When tetragonal Cu1 F4 Hg1 (I4/mcm) is calculated with HSE06, the largest magnitude of the magnetisation integrated over one Cu-centred atomic sphere is 0.81 μB. When monoclinic Ag2 Ir1 La1 O6 (P21/c) is calculated with HSE06, the largest magnitude of the magnetisation integrated over one Ir-centred atomic sphere is 0.89 μB and the largest magnitude of the magnetisation integrated over one O-centred atomic sphere is 0.15 μB. When orthorhombic Br6 Co1 Zn2 (Ibam) is calculated with HSE06, the largest magnitude of the magnetisation integrated over one Co-centred atomic sphere is 2.62 μB. When monoclinic Cl6 Fe1 Th1 (C2/c) is calculated with HSE06, the largest magnitude of the magnetisation integrated over one Fe-centred atomic sphere is 3.62 μB. When Cr1 Gd1 O3 (Pnma) is measured, the ordered moment is 2.36 μB (for Cr, 20 K, neutron powder diffraction). When orthorhombic Cr1 Gd1 O3 (Pnma) is calculated with HSE06, the largest magnitude of the magnetisation integrated over one Gd-centred atomic sphere is 6.87 μB and the largest magnitude of the magnetisation integrated over one Cr-centred atomic sphere is 2.41 μB. We ran HSE06 on tetragonal Nd2 O5 Os1 (I4/m) (remark: 4f moments left out) and found that its largest magnitude of the magnetisation integrated over one Os-centred atomic sphere is 0.65 μB. We ran HSE06 on monoclinic F10 Na1 Sr4 (C2/m) and found that its largest magnitude of the magnetisation integrated over one F-centred atomic sphere is 0.48 μB. When Co1 Ge1 O3 (C2/c) is measured, the ordered moment is 2.86 μB (single crystal, for Co, 3 K, single-crystal neutron diffraction). We ran HSE06 on monoclinic Co1 Ge1 O3 (C2/c) and found that its largest magnitude of the magnetisation integrated over one Co-centred atomic sphere is 2.63 μB.